First-principles data

Compound, Space group, Theory, Bulk modulus [GPa], experimental value
tetragonal NbCuAuZn, No. 99, r²SCAN, 158, -
monoclinic C12H9I2N3Pb, No. 9, r2SCAN+rVV10, 13, -
orthorhombic Ca2ZnAsP, No. 36, r²SCAN, 56, -
rhombohedral Sn2GeSi, No. 160, PET-OMAD-S (machine-learned potential), 53, -
K3Sr2Ca2Bi3F20, Cmmm, r²SCAN, 72, -
monoclinic La6PdTe5, No. 12, r2SCAN+rVV10, 58, -
Mg4Au3In, R-3m, r²SCAN, 78, -
MgScS2, R-3m, HSE12s, 94, -
SnAs, P63/mmc, r²SCAN, 69, -
Ta6W5Ru, Immm, r2SCAN+rVV10, 269, -
monoclinic La4Mg3Ni2, No. 10, r²SCAN, 37, -
CaB8O11(OH)4, P21, r²SCAN, 36, -
orthorhombic Ba3Pd2Al9, No. 71, r²SCAN, 54, -
tetragonal Na3ReO4, No. 121, LDA, 53, -
titanium tin carbide MAX phase, -, MS2, 149, "bulk modulus = 152 GPa (211 MAX phase, hexagonal, powder, 300 K, high-pressure synchrotron XRD in DAC)"
cubic LaIrSi, No. 198, r²SCAN, 118, -